Within r²SCAN+rVV10, tetragonal AgIn₃As₂S₂ [P4̄m2] is found to have a bulk over shear modulus of 3.12, a longitudinal sound speed of 4.05 km/s, a transverse sound speed of 1.92 km/s, a mean sound speed of 2.16 km/s, a Debye temperature of 216 K and a minimum lattice thermal conductivity of 0.50 W/(m K).
monoclinic Ir-Pd-Pt compound IrPd₈Pt₂ [C2/m] was studied in DFT (r2SCAN), where its states at the Fermi level equals 1.35 per eV per atom.
Within r²SCAN+rVV10, monoclinic GeSiS₃ [P2₁/c] (for T = 300 K) is found to have a median free path (heat carriers) of 35 nm, a median speed (heat carriers) of 2.1 km/s and a median lifetime (heat carriers) of 14 ps.
Within DFT (r2SCAN), Rb(O2)2 [Cmce] is found to have a magnetic moment of 0.60 μB/atom.
Within r²SCAN+rVV10, trigonal Cs₃Sb₂I₉ (cesium antimony iodide) [P3̄m1] is found to have a shear modulus of 7.4 GPa, a Young's modulus of 19.0 GPa, a Poisson ratio of 0.28, a density of 4.69 g/cm³, a hydrostatic bulk modulus of 14.3 GPa and a universal anisotropy index of 0.14.
rhombohedral Pd-Pt-Ni compound Pd₂PtNi₃ [R3̄m] was studied in EAM (force field), where its shear modulus (Hill average) equals 49.81 GPa, its Young's modulus (Hill average) equals 137.2 GPa, its elastic constant C11 equals 269.7 GPa, its elastic constant C12 equals 172.3 GPa, its elastic constant C13 equals 132.8 GPa and its elastic constant C33 equals 267.5 GPa.
Within MACE-MPA-0 (machine-learned potential), ε-Ag3Sn [Pmmn] is found to have a formation energy of -0.02 eV/atom. In the lab, it shows a formation enthalpy of -0.04862 eV/atom (298.15 K, solid-state EMF at 327-427 K).
Within HSE12s+SOC, orthorhombic Mo-Os compound MoOs₃ [Pmmn] (same cell size and shape as CrOs₃) is found to have a density of states within about 0.2 eV of the Fermi level of 0.625 states/eV per atom.
Within r²SCAN+rVV10 with HSE06 band edges, F-43m ZnSe(100) on Fm-3m CaS(100) is found to have a valence offset (film less substrate) of 0.881 eV and a conduction offset (film less substrate) of -0.173 eV.
Within r²SCAN + SOC, monoclinic AuBO₃ [P2₁/c] is found to have a valence spin splitting of 0.00 meV, a valence spin splitting coefficient α of 0.00 eV Å, a conduction spin splitting of 0.00 meV and a conduction spin splitting coefficient α of 0.00 eV Å.
Ba7Pd4Au [Cm] was studied in DFT (r2SCAN), where its elastic constant (C11) equals 39.9 GPa, its elastic constant (C12) equals 20.1 GPa, its elastic constant (C13) equals 16.5 GPa, its elastic constant (C22) equals 40.8 GPa, its elastic constant (C23) equals 13.3 GPa and its elastic constant (C33) equals 39.8 GPa.
K9NaNi5O10 [I4] was studied in r²SCAN+U, where its shear modulus equals 17 GPa and its Young's modulus equals 43 GPa.
tetragonal cesium lithium mercury telluride CsLiHgTe₂ [I4̄m2] was studied in DFT (r2SCAN), where its hole mass (harmonic mean over directions) equals 0.387 m_e.
Within DFT (r2SCAN), Sc3AuZn [Cmcm] is found to have a formation energy of -0.51 eV/atom.
BaTa2O6 [C2/m] was studied in rVV10, where its theoretical smallest direct gap equals 4.172 eV. Experimentally, BaTa2O6 (tetragonal, P4/mbm) has a band gap of 3.8 eV.
Within DFT-PBEsol, tetragonal Fr₂AsOCl₅ [I4mm] (remark: doubtful) is found to have a mean electronic relative permittivity of 3.184 and a long-wavelength refractive index (mean over directions) of 1.784.